{"formula": "francium protactinium oxide FrPaO₃", "sg": "Pm3̄m, no. 221", "xc": "r²SCAN shifted to the HSE06 gap", "long-wavelength index of refraction": 2.07, "electronic part of the relative permittivity (εel)": 4.28, "real refractive index (589 nm)": 2.11, "νd": 33, "absorption threshold for vertical transitions at α = 1 μm⁻¹ [eV]": 5.04, "calculated absorption onset energy minus bandgap [eV]": 0.54}
{"formula": "Cu₂HgGeTe₂Se₂", "sg": "C2, no. 5", "xc": "HSEsol", "atomic volume [Å^3/atom]": 25.1}
{"formula": "yttrium silver tin sulfide Y₃Ag₄SnS₈", "sg": "R3̄m, no. 166", "xc": "r2SCAN", "light transmittance τv of a 10 nm layer [%]": 66, "width of the photon-energy range with hyperbolic dispersion [eV]": 0.16, "⟨ε2^inter⟩ (800–2500 nm)": 0.61}
{"formula": "Ca₃(SeO₃)₂Cl₂", "sg": "C2, no. 5", "xc": "r²SCAN + SOC", "valence-band spin splitting [meV]": 0.00, "spin splitting of the conduction band [meV]": 3}
{"formula": "ordered SrIn₀.₂₅Al₀.₇₅", "sg": "Pmm2, no. 25", "xc": "r2SCAN", "orbital-resolved DOS at EF for Sr 4d (eV⁻¹ per Sr atom)": 0.54, "orbital-resolved DOS at EF for In 5s (eV⁻¹ per In atom)": 0.017, "orbital-resolved DOS at EF for In 5p (eV⁻¹ per In atom)": 0.83, "orbital-resolved DOS at EF for Al 3p (eV⁻¹ per Al atom)": 0.84}
{"formula": "barium copper phosphide BaCu₆P₂", "sg": "P4/mmm, no. 123", "xc": "r2SCAN", "colour parameter L*": 73, "CIELAB a*": -1, "b* coordinate in CIELAB colour space": 8, "CIELAB chroma C*": 8}
{"formula": "manganese cobalt germanide Mn₂CoGe", "sg": "Imm2, no. 44", "experimental value": "Mn2CoGe (F-43m): saturation moment per atom 0.7475 μB (polycrystal, 5 K, SQUID)", "xc": "r2SCAN", "highest magnetic moment on any atom [Bohr magnetons]": 3.51, "spontaneous magnetization [T]": 0.00, "magnitude of the spin polarization at the Fermi level [%]": 0.00, "energy change from FM to the most stable non-FM ordering [meV per magnetic atom]": -44}
{"formula": "ordered Ta₀.₅Nb₀.₅CoSi₀.₅Ge₀.₅", "sg": "I4̄, no. 82", "xc": "PBEsol", "E_form [eV atom⁻¹]": -0.63}
{"formula": "rubidium cerium magnesium telluride RbCeMgTe₃", "sg": "Cmcm, no. 63", "xc": "r²SCAN+rVV10", "electric field gradient Vzz at Rb [×10²¹ V/m²]": 0.32, "EFG asymmetry (Rb)": 0.85, "magnitude of the Rb quadrupole coupling constant [MHz]": 1.03, "highest pure quadrupole resonance frequency of rubidium [MHz]": 0.573, "electric field gradient Vzz at Mg [×10²¹ V/m²]": -0.96, "EFG asymmetry (Mg)": 0.07}
{"formula": "SrAg₂SnSe₂S₂", "sg": "C2, no. 5", "case": "electrons in the conduction band", "xc": "r²SCAN + SOC", "remark": "The undoped crystal's own electrons and holes change the coefficient by 10 μV/K or more up to 10¹⁸ per cm³ at 600 K and up to 10¹⁹ at 900 K, and the second set's often at heavier doping and lower temperature too. Those values hang on the gap, and on giving electrons and holes the same relaxation time. r2SCAN usually makes a gap too narrow. HSE06 gives these bands a gap of 0.83 eV", "maximum PF/τ at 300 K [×10¹⁰ W/(m K² s)]": 4.8, "maximum PF/τ at 600 K [×10¹⁰ W/(m K² s)]": 11, "maximum PF/τ at 900 K [×10¹⁰ W/(m K² s)]": 13}
{"formula": "Y-Rh-Pt-In compound Y₂Rh₃PtIn₂", "sg": "P3m1, no. 156", "xc": "r2SCAN", "number of 4d electrons per yttrium atom in filled states": 1.9, "occupied Y 4d band centre relative to EF [eV]": -2.46, "number of 4d electrons per rhodium atom in filled states": 8.5, "occupied Rh 4d band centre relative to EF [eV]": -1.95, "number of 5d electrons per platinum atom in filled states": 9.0, "occupied Pt 5d band centre relative to EF [eV]": -3.21}
{"formula": "manganese iron gallium oxide MnFeGaO₄", "sg": "Imma, no. 74", "case": "evaluated at temperature T = 600 K", "xc": "r²SCAN+U", "lattice thermal conductivity [W/(m K)]": 7.2, "κL (isotopically pure) [W/(m K)]": 7.2, "lattice thermal conductivity κL for 100 nm grains [W/(m K)]": 4.6, "phonon thermal diffusivity [mm²/s]": 2.0, "volumetric heat capacity at constant volume [MJ/(m³ K)]": 3.53, "mode-heat-capacity-weighted average anharmonic linewidth as a percentage of frequency": 4.7}
{"formula": "anti-K2NiF4-type Ca₄Sb₂O", "case": "v_O", "xc": "r²SCAN+rVV10 with HSE06 band edges", "remark": "further charges may be stable", "zero-phonon energy for hole capture at a centre of charge 0 [eV]": 1.00, "reorganization energy for hole capture by the q = 0 defect [eV]": 0.27, "mean phonon energy Eph for capture of a hole by the 0 charge state [meV]": 32, "S (Huang–Rhys, lower bound) for h⁺ capture at q = 0": 8.3, "classical barrier for nonradiative hole capture in charge state 0 [eV]": 0.50, "PL peak position for radiative hole capture by the 0 charge state [eV]": 0.73}
{"formula": "Cu3SbSe3", "sg": "Pnma", "xc": "r2SCAN", "average second-order on-site IFC of Cu atoms [N/m]": 55, "average second-order on-site IFC of Sb atoms [N/m]": 111, "average second-order on-site IFC of Se atoms [N/m]": 115}
{"formula": "thallium titanium bromide TlTi₂Br₆", "sg": "C2/m, no. 12", "xc": "r²SCAN + SOC", "spin-only magnetisation [T]": 0.12}
{"formula": "Ta-Nb-Ru compound Ta₂Nb₂Ru", "sg": "I4/mmm, no. 139", "xc": "r2SCAN", "elastic shear modulus [GPa]": 83.1, "Young's modulus [GPa]": 221, "lateral contraction ratio ν": 0.33, "ρ [g/cm3]": 12.7, "bulk modulus (K) [GPa]": 219, "universal anisotropic index": 0.08}